KErTe2 [R-3m]
functional: r2SCAN+rVV10
heat capacity Cv at 50 K: 52.4 J/(mol K)
heat capacity Cv at 100 K: 82.8 J/(mol K)
heat capacity Cv at 200 K: 95.2 J/(mol K)
heat capacity Cv at 298 K: 97.6 J/(mol K)
heat capacity Cv at 600 K: 99.2 J/(mol K)
heat capacity Cv at 1000 K: 99.6 J/(mol K)

monoclinic intermetallic Y3Ni4Zn2 [C2/m]
functional: r2SCAN meta-GGA
hull distance: 15 meV/atom
E_coh: 4.18 eV per atom
DOS at EF: 0.63 per eV per atom
unenhanced Sommerfeld coefficient γ: 13.41 mJ/(mol K²)
density ρ: 6.68 g/cm³

tetragonal intermetallic Ti2Ag3 [I4/mmm]
functional: PBEsol+DMFT
electronic heat capacity coefficient: 27.930 mJ/(mol K²)

tetragonal barium molybdate (BaMoO4)
functional: DFT (PBEsol)
coefficient of linear expansion at room temperature averaged over the three principal axes: 12.29 ppm/°C
Gruneisen gamma at room temperature: 1.180
molar heat capacity at constant pressure and 300 K: 118.20 J/(mol K)
entropy at 298.15 K: 151.14 J/(mol K)
measured: linear thermal expansion coefficient 8.53 10⁻⁶/K (powder, 298 to 1273 K, high-temperature X-ray diffraction), heat capacity 118.4 J/(mol K) (298.15 K, low-temperature calorimetry), standard entropy 35.4 cal/(mol K) (298 K)